{"formula": "rhombohedral potassium cerium manganese sulfide K3Ce3MnS8", "sg": "R-3m", "xc": "r²SCAN+rVV10", "magnetic moment per atom [μB per atom]": 0.40}
{"formula": "L21 FeCo2Ge", "case": "uniaxial strain ε = +0.8% along [111]", "xc": "AM05+SOC", "magnetic moment per atom [μB per atom]": 1.37, "observed": "unstrained FeCo2Ge (full-Heusler, Fm-3m): saturation moment per atom = 1.435 μB"}
{"formula": "V3AlN", "sg": "Cmcm", "xc": "r2SCAN meta-GGA", "magnetic moment per atom [μB per atom]": 0.00}
{"formula": "Cs2SrPu3O12", "sg": "P-1", "xc": "r²SCAN+U", "magnetic moment per atom [μB per atom]": 0.11}
{"formula": "monoclinic intermetallic Ti2Pt3Zn", "sg": "C2/m", "case": "(100) surface, slab thickness = 4.1 Å", "xc": "DFT-LDA", "magnetic moment per atom [μB per atom]": 0.00}
{"formula": "Sr2TiRuO6", "sg": "Fm-3m", "xc": "r2SCAN meta-GGA", "magnetic moment per atom [μB per atom]": 0.20}
{"formula": "monoclinic Na3GeTe3", "sg": "P21/c", "xc": "r2SCAN meta-GGA", "magnetic moment per atom [μB per atom]": 0.00}
{"formula": "orthorhombic magnesium chromium vanadium oxide MgCrVO4", "sg": "Imma", "xc": "r²SCAN+U", "magnetic moment per atom [μB per atom]": 0.14}
{"formula": "rhombohedral zinc aluminum nitride ZnAlN", "sg": "R3m", "xc": "r2SCAN meta-GGA", "magnetic moment per atom [μB per atom]": 0.00}
{"formula": "SbVO4", "sg": "P21/c", "xc": "HSE06 hybrid DFT", "remark": "not the ground state", "magnetic moment per atom [μB per atom]": 0.33}
{"formula": "orthorhombic calcium rhodium arsenide CaRhAs2", "sg": "Pnma", "xc": "r2SCAN meta-GGA", "magnetic moment per atom [μB per atom]": 0.00}
{"formula": "monoclinic intermetallic MnNi3Cu", "sg": "C2", "xc": "r2SCAN meta-GGA", "magnetic moment per atom [μB per atom]": 1.14}